MoW on top of a-ZrO<sub>2</sub> by r2SCAN meta-GGA (remark: a learned potential made the glass; this method failed a lab check: effective work function on HfO₂) => effective gate work function φ<sub>m</sub>,eff 3.944 eV
Dy2MgSi2 (P4/mbm) by r2SCAN meta-GGA (remark: 4f moments left out) => magnetization M 0.00 μB/atom
tetragonal CdZnTe<sub>2</sub>(100) [zincblende (110)]/cubic C(110) heterojunction by r²SCAN+rVV10 with HSE06 band edges => conduction band offset E<sub>c</sub>(CdZnTe<sub>2</sub>) − E<sub>c</sub>(C) -3.58 eV
HfPd<sub>2</sub>Cu(110) surface (P4/mmm), slab thickness = 9.4 Å by TM (remark: doubtful) => mean density of states in a window of roughly ±0.2 eV centred on E<sub>F</sub> 0.410 states/eV per atom
BaGa<sub>4</sub>O<sub>7</sub> (Pmn2<sub>1</sub>), small electron polaron by r2SCAN meta-GGA (remark: no self-trapped carrier was found) => E<sub>trap</sub> 0.00 eV
tetragonal PrOCl(001)/cubic Ge(100) heterojunction, coincidence cell 2 by r²SCAN+rVV10 with HSE06 band edges (remark: 4f levels left out) => valence band offset E<sub>v</sub>(PrOCl) − E<sub>v</sub>(Ge) -3.57 eV, conduction band offset E<sub>c</sub>(PrOCl) − E<sub>c</sub>(Ge) 1.65 eV
AgMgAlF6 (P-31c) by r2SCAN meta-GGA => C<sub>11</sub> 125 GPa, C<sub>12</sub> 65.5 GPa, C<sub>13</sub> 41.1 GPa, C<sub>33</sub> 57.3 GPa, C<sub>44</sub> 15.7 GPa, C<sub>15</sub> 6.4 GPa
Ag<sub>2</sub>HgSiS<sub>4</sub> (I-42m) by r2SCAN meta-GGA => compression modulus 63 GPa
Cu<sub>6</sub>TaNbSe<sub>8</sub> (I-4m2), Sb-on-Se substitution (next to 3 Cu and 1 Ta), 1-in-16 replacement by SevenNet-l3i5 (machine-learned potential) => ΔE<sub>sub</sub> 1.63 eV
Cs<sub>4</sub>HF<sub>3</sub> (Pm-3m) by r²SCAN+SOC => spin-orbit-induced spin splitting in the valence band 0.00 meV, coefficient α of the SOC-induced valence-band spin splitting 0.00 eV Å, conduction-band spin-orbit splitting Δ<sub>SO</sub> 0.00 eV, conduction-band spin splitting 0.00 meV, spin-splitting coefficient α<sub>CB</sub> 0.00 eV Å
CeHg<sub>3</sub> (P6<sub>3</sub>/mmc) by r2SCAN meta-GGA => magnetization M 0.31 μB/atom
TiPtSi2 (Pmn21) by MS-B86bl => calculated band gap E<sub>g</sub> 0.00 eV
SrFeCr2O8 (C2/m) by HSE06 hybrid DFT => calculated minimum direct band gap 1.45 eV
AgScSnS4 (Imma), holes by r²SCAN+SOC (remark: The undoped crystal's own electrons and holes change the coefficient by 10 μV/K or more up to 10¹⁹ per cm³ at 600 K and up to 10²⁰ at 900 K, and the second set's often at heavier doping and lower temperature too. Those values, of which some even have their sign reversed, hang on the gap, and on giving electrons and holes the same relaxation time. r2SCAN usually makes a gap too narrow. HSE06 gives these bands a gap of 0.92 eV) => highest power factor normalised by the relaxation time at 300 K with a Seebeck coefficient of magnitude no less than 100 microvolts per K 13 ×10¹⁰ W/(m K² s)
Rh2FeGa (Fm-3m) by r2SCAN meta-GGA => g(E<sub>F</sub>) 0.98 per eV per atom
CaF2 (Fm-3m), vacancy of Ca next to a vacancy of Ca by HSE06 hybrid DFT (remark: the host may rearrange around v_Ca–v_Ca(0); the host may rearrange around v_Ca(+1); a lower state of v_Ca(+1) may be missing) => complex binding energy (Fermi level at the host's own trapped hole's level, energy released on pairing) -0.13 eV
Co<sub>2</sub>CuGe<sub>2</sub> (Pmma) by r²SCAN+SOC => spin-only magnetisation 0.16 T
Cs<sub>2</sub>ReCl<sub>5</sub>F (I4mm) by r²SCAN+rVV10 => E<sub>hull</sub> 19 meV/atom, cohesive energy 3.77 eV atom⁻¹, ρ<sub>calc</sub> 4.21 g/cm3, formation energy per atom including spin-orbit coupling -1.878 eV atom⁻¹
Cu<sub>2</sub>HgSiSe<sub>4</sub> (Pmn2<sub>1</sub>), hole carriers by HSE06+SOC => highest power factor normalised by the relaxation time at 300 K with a Seebeck coefficient of magnitude no less than 100 microvolts per K 7.0 ×10¹⁰ W/(m K² s)
Co<sub>2</sub>MnPaO<sub>6</sub> (P1) by r²SCAN+U => E<sub>hull</sub> 80 meV/atom, ρ<sub>calc</sub> 7.04 g/cm3, formation energy per atom including spin-orbit coupling -2.334 eV atom⁻¹
cubic zinc(II) sulfide, Cl-on-S substitution, Δμ at the growth limit of lowest defect ΔH<sub>f</sub> by r²SCAN with HSE06 band edges => energy of defect formation with the Fermi level at the gap centre 0.27 eV
GaAl2N3 (I-4m2), -2% biaxial strain in the (001) plane by MS2 => calculated E<sub>g</sub> (direct) 3.555 eV; vs lab value: GaAl2N3 (alloy, P63mc): band gap = 4.87 eV (film, optical transmittance and reflectance)
VRh<sub>5</sub>Zn<sub>4</sub> (P4/mmm) by r2SCAN meta-GGA => spectral reflectance R(λ) at 450 nm 53 %, spectral reflectance R(λ) at 550 nm 53 %, spectral reflectance R(λ) at 633 nm 56 %, spectral reflectance R(λ) at 650 nm 56 %
CCoTS (I-42m) by r²SCAN+rVV10 (remark: in its own antiferromagnetic order) => magnetization M 0.00 μB/atom
Ag<sub>2</sub>Rh<sub>5</sub> (I4/mmm) by r2SCAN meta-GGA => a 2.720 Å, length of lattice vector c 27.78 Å, ρ<sub>calc</sub> 11.80 g/cm3, mean NN distance 2.671 Å, shortest Ag nearest-neighbour distance 2.720 Å, longest Ag bond length in the first coordination shell 2.936 Å
RbPdNp2Se4 (Cmcm) by r²SCAN+rVV10 => magnitude of the Pd spin magnetic moment with spin-orbit coupling 0.16 Bohr magnetons, magnitude of the Np spin magnetic moment with spin-orbit coupling 3.37 Bohr magnetons, total spin moment M<sub>spin</sub> with spin–orbit coupling (SOC) 6.87 μB per formula unit
LiUI<sub>6</sub> (P-31m) by r²SCAN+rVV10 shifted to the HSE06 gap => calculated absorption onset relative to the band gap 0.14 eV, direct optical absorption onset E<sub>onset</sub> at 10 μm⁻¹ 2.23 eV, 589 nm absorption coefficient due to k-conserving transitions 6.0 per μm, ideal solar cell efficiency η (thickness L = 0.5 μm, direct absorption) 24.3 %
NiAl<sub>2</sub>Br<sub>8</sub> (C2/c) by r²SCAN+U+rVV10 shifted to the HSE06 gap => direct optical absorption onset E<sub>onset</sub> at 1 μm⁻¹ 3.60 eV, calculated absorption onset relative to the band gap 0.07 eV, direct optical absorption onset E<sub>onset</sub> at 10 μm⁻¹ 3.79 eV, 589 nm absorption coefficient due to k-conserving transitions 0.00 per μm, ideal solar cell efficiency η (thickness L = 0.5 μm, direct absorption) 0.9 %
Eu<sub>3</sub>BiV<sub>4</sub>O<sub>16</sub> (C222) by r²SCAN shifted to the HSE06 gap => direct optical absorption onset E<sub>onset</sub> at 1 μm⁻¹ 3.01 eV, calculated absorption onset relative to the band gap 0.02 eV, direct optical absorption onset E<sub>onset</sub> at 10 μm⁻¹ 6.01 eV, 589 nm absorption coefficient due to k-conserving transitions 0.00 per μm, ideal solar cell efficiency η (thickness L = 0.5 μm, direct absorption) 4.5 %
MnTiVSe<sub>4</sub> (Cm) by r²SCAN shifted to the HSE06 gap => long-wavelength refractive index 3.77, electronic dielectric constant 14.2, refractive index n (λ = 589 nm) 3.25, Δn(λ → ∞) 0.463, birefringence value (Δn) at λ = 589 nm 0.527, direct optical absorption onset E<sub>onset</sub> at 1 μm⁻¹ 1.04 eV
Cu2ZnSiS4 (Pmn21), -1.5% biaxial strain in the (001) plane by HSE06 hybrid DFT => calculated band gap E<sub>g</sub> 2.78 eV; vs lab value: unstrained Cu2ZnSiS4 (wurtz-stannite, Pmn21): band gap = 2.97 eV (300 K, indirect)
C10H12I2N2 (P-1) by HSE06 hybrid DFT => calculated band gap E<sub>g</sub> 3.29 eV